{"formula": "Ti4VAu3", "sg": "P4/mmm", "xc": "r2SCAN", "volume per atom [A^3/atom]": 16.6}
{"formula": "C9H14EuN3O10S3", "sg": "P-1, no. 2", "xc": "r2SCAN+rVV10", "volume per atom [A^3/atom]": 10.2}
{"formula": "Na3NpO4(OH)2", "sg": "Fdd2", "xc": "r2SCAN", "volume per atom [A^3/atom]": 12.7, "measured": "volume = 12.71 Å³/atom (100 K, diffraction)"}
{"formula": "BaCl2·2H2O", "sg": "P21/c, no. 14", "xc": "r2SCAN", "volume per atom [A^3/atom]": 14.5, "measured": "volume = 14.52 Å³/atom (diffraction)"}
{"formula": "PbCoPuO6", "sg": "P-31c", "xc": "r2SCAN+U", "volume per atom [A^3/atom]": 13.9}
{"formula": "Co2NbTa", "sg": "P21/m, no. 11", "xc": "MACE-MPA-0 (machine-learned potential)", "volume per atom [A^3/atom]": 14.3}
{"formula": "C12H8F2N2", "sg": "P21/c, no. 14", "xc": "r2SCAN+rVV10", "volume per atom [A^3/atom]": 9.6, "measured": "volume = 10.29 Å³/atom (100 K, diffraction)"}
{"formula": "BaMgCuGe2", "sg": "I-4m2", "xc": "r2SCAN", "volume per atom [A^3/atom]": 22.2}
{"formula": "BaRu2Al9", "sg": "P6/mmm", "xc": "r2SCAN", "volume per atom [A^3/atom]": 19.3}
{"formula": "CaCu2S4Si", "sg": "I-42m, no. 121", "xc": "PBEsol", "volume per atom [A^3/atom]": 19.1}
{"formula": "Ca2S2SeZn", "sg": "Cmc21, no. 36", "xc": "HSE06", "volume per atom [A^3/atom]": 26.4}
{"formula": "Cu4As6N12O", "sg": "I-43m", "case": "at 3 GPa", "xc": "PBEsol", "volume per atom [A^3/atom]": 12.5}
{"formula": "H4Lu2S2Sr", "sg": "I4/mmm, no. 139", "xc": "r2SCAN", "volume per atom [A^3/atom]": 14.6}
{"formula": "AlAu3Ge4Sr2", "sg": "P-4m2, no. 115", "case": "+1.6% uniaxial strain along [001]", "xc": "SevenNet-0 (machine-learned potential)", "volume per atom [A^3/atom]": 22.1}
{"formula": "TaAs", "sg": "I41md", "xc": "r2SCAN", "volume per atom [A^3/atom]": 17.4}
{"formula": "double perovskite Ca2InO6Sb", "xc": "r2SCAN", "volume per atom [A^3/atom]": 12.5}
{"formula": "CeH5Mn", "sg": "Cmcm, no. 63", "xc": "r2SCAN", "volume per atom [A^3/atom]": 8.5}
{"formula": "CuCo2Cr6Se12", "sg": "C2/m", "xc": "r2SCAN", "volume per atom [A^3/atom]": 19.1}
{"formula": "Rb2PoAt6", "sg": "I4/m", "xc": "r2SCAN+rVV10", "volume per atom [A^3/atom]": 46.6}
{"formula": "K3PaTe6Zr2", "sg": "C2/m, no. 12", "xc": "r2SCAN+rVV10", "volume per atom [A^3/atom]": 32.5}
{"formula": "Ag2S4SnTi", "sg": "Pmn21, no. 31", "xc": "r2SCAN", "volume per atom [A^3/atom]": 23.9}
{"formula": "D019 Fe3Ge", "sg": "P63/mmc", "case": "-2.4% biaxial strain in the (0001) plane", "xc": "MS2", "volume per atom [A^3/atom]": 11.3, "measured": "unstrained Fe3Ge (P63/mmc): volume = 12.21 Å³/atom (diffraction)"}
{"formula": "AgAuRb2Te2", "sg": "C2/m, no. 12", "xc": "optB88-vdW", "volume per atom [A^3/atom]": 40.4}
{"formula": "As2La4TaTe", "sg": "P2/m, no. 10", "xc": "r2SCAN", "volume per atom [A^3/atom]": 30.8}